Calculated properties

Compound  Symmetry  Case  Functional  Result  measured
orthorhombic C4H10N2O4  P212121  -1.5% biaxial strain in the (001) plane  HSE06+D3  calculated E_gap 6.6 eV  unstrained C4H10N2O4 (P212121): optical gap = 5.1 eV (single crystal, UV-vis absorbance and diffuse reflectance edge)
orthorhombic LaCrS3  Pnma  -  DFT (r2SCAN)  volume per atom 20 Å³ per atom  -
monoclinic AgCuGa2Te2Se2  C2  -  HSE06 + SOC  intrinsic S(600 K) along the σ_max axis -482 uV/K; intrinsic S(900 K) along the σ_max axis -336 uV/K; undoped Seebeck coefficient along the second-best conducting direction at 600 K -630 uV/K; undoped Seebeck coefficient along the second-best conducting direction at 900 K -422 uV/K; zero-doping Seebeck coefficient at 600 K in the third most conductive principal direction -679 uV/K; zero-doping Seebeck coefficient at 900 K in the third most conductive principal direction -448 uV/K  -
triclinic Mg2CrWO6  P1  -  r²SCAN+U shifted to the HSE06 gap  index of refraction at 57° to the a-axis for a wavelength of 589 nm 2.29; principal refractive index at 589 nm (axis inclined 52° to c) 2.31; index of refraction at 589 nm along a principal axis tilted 11° from b 2.48  -